DFT results

At the DFT (PBEsol) level, Sr2CuZn (R3m, no. 160) shows a volume of 31.4 Å³ per atom.

At the HSE06+D3 level, CsIO3 (R3m, no. 160) shows a volume of 19.7 Å³ per atom. As measured, it has a volume of 20.37 Å³/atom (296 K, diffraction).

At the r2SCAN meta-GGA level, Sc8IrPd2 (C2/m, no. 12) shows a volume of 20.7 Å³ per atom.

According to r2SCAN+rVV10, InP (Pnnm, no. 58) has a volume of 26.4 Å³ per atom. When InP (F-43m) is measured, the volume is 25.03 Å³/atom (diffraction).

According to r2SCAN meta-GGA, V3P2 (Pnma, no. 62) has a volume of 13.0 Å³ per atom.

According to r2SCAN meta-GGA, Al (Fm-3m, no. 225) has a volume of 15.9 Å³ per atom. As measured, it has a volume of 16.60 Å³/atom (diffraction).

At the DFT (PBEsol) level, KRbSe2O8F2 (P1) (-2% biaxial strain in the (010) plane) shows a volume of 16.6 Å³ per atom.

According to TM, GaAl4N2Sb3 (I-4m2, no. 119) has a volume of 19.1 Å³ per atom.

According to r2SCAN meta-GGA, GdPdP (P6_3/mmc, no. 194) has a volume of 19.2 Å³ per atom.

According to r2SCAN meta-GGA, CdZnSbAs (P2_1/c, no. 14) has a volume of 24.1 Å³ per atom.

According to r2SCAN meta-GGA, La4PtN2 (Cmcm, no. 63) has a volume of 22.9 Å³ per atom.

At the DFT (PBEsol) level, ScZrGe4 (F-43m) shows a volume of 18.2 Å³ per atom.

According to DFT (PBEsol), ordered CaSe0.8Te0.2 (Immm, no. 71) has a volume of 26.4 Å³ per atom.

According to r2SCAN+rVV10, Ba2CaAg3Bi4 (P-4m2, no. 115) has a volume of 30.6 Å³ per atom.

At the r2SCAN+rVV10 level, K2AgMgBr5 (Cmc21) shows a volume of 29.0 Å³ per atom.

According to PET-MAD-S 1.6 (machine-learned potential), NbSi6C3Ge4 (R3m) has a volume of 16.7 Å³ per atom.

At the B3LYP level, NbF5 (C2/m, no. 12) (remark: it relaxed far from the starting structure) shows a volume of 26.0 Å³ per atom. As measured, it has a volume of 14.72 Å³/atom (diffraction).

According to r2SCAN meta-GGA, Ti3Ni7 (C2/m, no. 12) has a volume of 11.8 Å³ per atom.

According to HSE06 hybrid DFT, AgAu2Pb (Cmc2_1, no. 36) has a volume of 21.0 Å³ per atom.

According to r2SCAN meta-GGA, CaO3 (Aea2, no. 41) has a volume of 12.1 Å³ per atom.

According to DFT-LDA, ordered Sr0.5Ca0.5F2 (P4/mmm, no. 123) (superlattice with 1/1 periodicity) has a volume of 13.8 Å³ per atom.

According to r2SCANh, TaWSi4 (F222, no. 22) has a volume of 14.0 Å³ per atom.

According to HISS+SOC, Re3Si4 (I4/mmm) (at 16 GPa) has a volume of 12.1 Å³ per atom.

At the r2SCAN meta-GGA level, MgTiIn (Pmmn, no. 59) shows a volume of 20.2 Å³ per atom.

According to TM, Na2GaAlO4 (I-4, no. 82) has a volume of 12.3 Å³ per atom.

At the HSE06 hybrid DFT level, Sc6O (P-31m, no. 162) shows a volume of 21.1 Å³ per atom.

According to r2SCAN meta-GGA, Cs2ZrO3 (Cmcm) has a volume of 21.8 Å³ per atom.

According to DFT (PBEsol), LaCu3P2 (P-3m1, no. 164) has a volume of 15.5 Å³ per atom.

According to r2SCAN+D3(BJ), PdCu2 (C2/m, no. 12) (under 4 GPa pressure) has a volume of 12.2 Å³ per atom.

At the SevenNet-0 (machine-learned potential) level, Ba3Sr3As2PBr3 (Cm, no. 8) (biaxially strained by +3.6% in the (010) plane) shows a volume of 37.2 Å³ per atom.

At the r2SCAN+rVV10 level, K2Cu3S2Br (R-3m, no. 166) shows a volume of 25.7 Å³ per atom.

At the r2SCAN meta-GGA level, A15 Cr3Ir shows a volume of 12.3 Å³ per atom. In the lab, it shows a volume of 12.71 Å³/atom (diffraction).